First-principles data

compound; symmetry; method; average linear thermal expansion coefficient at 300 K (HSE06) [ppm/K]; mean linear thermal expansion coefficient from 300 to 1000 K calculated with HSE06 [ppm/K]; average Grüneisen parameter at 300 K (HSE06); isochoric temperature derivative of pressure at 300 K from the HSE06 hybrid functional [MPa/K]; Reuss bound on the bulk modulus at 300 K calculated with the HSE06 hybrid functional [GPa]; constant-pressure heat capacity C_p at 300 K (HSE06) [J/(mol K)]; expt.
alpha-PbO2-type GeO2; Pbcn, No. 60; first-order quasi-harmonic phonons in HSE06 (with r2SCAN's k-mesh correction); 5.0; 6.6; 1.26; 3.85; 255.7; 50.7; "bulk modulus 256 GPa (powder, diamond-anvil X-ray diffraction); GeO2 (amorphous): linear thermal expansion coefficient 6.9 10⁻⁶/K (298 K), Grüneisen parameter 0.2 (293 K); GeO2 (phase not stated): heat capacity 52.1 J/(mol K) (298 K)"
rock-salt ScN; -; first-order quasi-harmonic phonons in HSE06 (with r2SCAN's k-mesh correction); 7.8; 9.2; 1.81; 4.94; 208.9; 38.0; linear thermal expansion coefficient 8.4 10⁻⁶/K (face-centred cubic, 293 to 1343 K), bulk modulus 221 GPa (powder, synchrotron XRD in a diamond anvil cell to 53.9 GPa), heat capacity 37.1 J/(mol K) (298.15 K)